Calculated properties

Within r²SCAN, orthorhombic CaAu5Ge2 (Immm) is found to have a principal EFG component Vzz at the Ca site of 1.55 ×10²¹ V/m², an asymmetry parameter of the electric field gradient at Ca of 0.13, a Ca quadrupolar coupling magnitude of 1.53 MHz, a highest nuclear quadrupole resonance frequency of calcium of 0.327 MHz, a principal EFG component Vzz at the Ge site of 7.87 ×10²¹ V/m² and an asymmetry parameter of the electric field gradient at Ge of 0.28.

Within r²SCAN, Ba4Ta7O15 (P4/mmm) is found to have a cell volume per atom of 13.5 Å³/atom.

orthorhombic Cs3CaH5 (Immm) was studied in PBEsol ΔSCF, scaled to measurement, where its predicted lowest Ce³⁺ 4f → 5d excitation energy equals 2.28 eV.

Li2RhIn (F-43m) was studied in r²SCAN, where its average QTAIM atomic volume of Li equals 3.5 Å^3, its average QTAIM atomic volume of Rh equals 29.2 Å^3 and its average QTAIM atomic volume of In equals 25.3 Å^3.

orthorhombic Sn2AsP (Amm2) was studied in r²SCAN, where its bulk modulus B0 equals 62 GPa.

orthorhombic CaCuP2 (Cmcm) was studied in r²SCAN (remark: metallic, and in good metals electrons carry most of the heat), where its Pugh ratio (K/G) equals 2.63, its longitudinal sound velocity vL equals 5.72 km/s, its transverse speed of sound equals 2.87 km/s, its average speed of sound equals 3.22 km/s, its ΘD equals 370 K and its theoretical minimum κL equals 0.95 W/mK.

Within r²SCAN, tetragonal Zr12PdZn3 (P4/mmm) is found to have an unscreened plasma energy of the conduction electrons of 2.87 eV, a smallest principal Drude plasma energy ħω_p of 2.38 eV, a ħω of the lowest plasmon of 14.48 eV, a −ε′/ε″ (633 nm) of 0.43, an αs (opaque sample) of 35 % and a luminous transmittance of a 10 nm thick film of 22 %.

Magnesium-site cadmium (Cd_Mg) in cubic Mg2AuAg (Fm-3m) (1 in 16) was studied in r²SCAN, where its substitution energy equals 0.50 eV.

Within r²SCAN, Ni8Pt6Al (P-1) is found to have a total magnetic moment per atom of 0.51 μB/atom.

hexagonal WCoP (P-62m) was studied in r²SCAN, where its cell volume per atom equals 12.0 Å³/atom.

Within HSE, Sn2Te3 (P1) is found to have a theoretical band-gap energy of 0.62 eV.

Within r²SCAN, antimony-site tellurium (Te_Sb) (site 1 of 3) in monoclinic Al8P2As3Sb3 (Cm) (1 in 12) is found to have a lattice parameter along the a axis of 26.86 Å, a length of lattice vector b of 4.114 Å, a cell length c of 7.116 Å, an average distance from the dopant site to its 4 nearest neighbors of 2.704 Å and a lattice volume change on a per-atom basis of -0.181 %.

orthorhombic Pt3AuO6 (Cmmm) was studied in HSE, where its size of the largest magnetic moment inside any gold atomic sphere equals 0.49 Bohr magnetons and its size of the largest magnetic moment inside any oxygen atomic sphere equals 0.20 Bohr magnetons.

Within r²SCAN, monoclinic RbAuH4 (C2/c) is found to have an rms displacement of Rb along the a axis at 298 K of 0.195 Å, an rms displacement of Rb along the b axis at 298 K of 0.185 Å, a root-mean-square displacement of rubidium along the c axis at 298 K of 0.198 Å, an rms displacement of Au along the a axis at 298 K of 0.176 Å, an rms displacement of Au along the b axis at 298 K of 0.177 Å and a root-mean-square displacement of gold along the c axis at 298 K of 0.201 Å.

cubic WPt3 (Pm-3n) was studied in GGA-PBEsol, where its theoretical band-gap energy equals 0.00 eV.

CaIr2SiGe (I4mm) (+2% biaxial strain in the (100) plane, other dimensions held) was studied in GGA-PBEsol, where its softest optical mode frequency at q = 0 (negative if unstable) equals 117.2 cm⁻¹.

BiPO4 (0001) on XeF2 (110) was studied in r²SCAN+rVV10, where its work per unit area to separate the interface into two free surfaces equals 0.34 J m⁻², its shortest film–substrate distance equals 2.52 Å and its dipole potential step across the interface equals 1.66 eV.

Rb3K(O2)4 (I-42m) was studied in HSE, where its theoretical band-gap energy equals 2.56 eV.

rhombohedral ScInGaTiO6 (R3) (on the lattice of ScInGaCrO6) was studied in mBEEF (remark: doubtful: so small a gap may close between the k-points), where its theoretical band-gap energy equals 0.05 eV.

SrMnN3 (Cmcm) was studied in r²SCAN, where its total magnetic moment per atom equals 0.00 μB/atom.

gamma-orthorhombic elemental boron was studied in r²SCAN, where its average QTAIM atomic volume of B equals 7.0 Å^3.

cubic Ca2N (calcium subnitride) (Fd-3m) was studied in r²SCAN, where its average QTAIM atomic volume of Ca equals 17.1 Å^3 and its average QTAIM atomic volume of N equals 23.0 Å^3.

orthorhombic CsCdCmSe3 (Cmcm) was studied in r²SCAN+rVV10, where its me* along a equals 1.6 mₑ, its electron effective mass along c equals 1.9 mₑ and its me* along b equals 3.5 mₑ.

monoclinic CaFe3F9 (P21/m) was studied in r²SCAN+U, where its total magnetic moment per atom equals 0.00 μB/atom.

Within r²SCAN, Al2O3 (R-3) is found to have a first-order pressure coefficient of the electronic gap of 49.1 meV/GPa, a theoretical hydrostatic deformation potential of the gap (dE_g/dlnV) of -10.2 eV, a theoretical change in the smallest direct energy gap per unit volumetric strain of -10.8 eV and a hydrostatic bulk modulus of 207 GPa. As measured, Al2O3 (trigonal, R-3c) has a bulk modulus of 251 GPa (polycrystal, 293 K).

Within PET-MAD-S 1.6 (machine-learned potential), tetragonal Zr2WAl (P4/mmm) (on the lattice of Ti2WAl) is found to have a bulk modulus B0 of 208 GPa.

Within GGA-PBEsol, rhombohedral Ti7NbC4 (R3m) is found to have a cell volume per atom of 13.1 Å³/atom.

Oxygen-site nitrogen (N_O) in tetragonal YCuOSe (P4/nmm) was studied in r²SCAN with HSE06 band edges, where its trap level Et − Ev (0/−1) equals 0.04 eV and its trap depth Ec − Et (0/−1) equals 2.39 eV.

trigonal Ni2ZnSi2 (P-3m1) was studied in r²SCAN, where its average QTAIM atomic volume of Ni equals 12.2 Å^3, its average QTAIM atomic volume of Zn equals 11.2 Å^3 and its average QTAIM atomic volume of Si equals 13.3 Å^3.

Within r²SCAN+U, monoclinic NaGaW2O8 (C2/c) is found to have a cell volume per atom of 11.3 Å³/atom.

Within GGA-PBEsol, tetragonal FeNiAl2 (P4/mmm) (on the lattice of FePdAl2) (remark: without LO-TO splitting) is found to have a highest phonon wavenumber at q = 0 (without LO–TO splitting) of 327 cm⁻¹.

Within HISS+SOC, orthorhombic Ca2GeS4 (Fddd) is found to have a theoretical band-gap energy of 3.67 eV.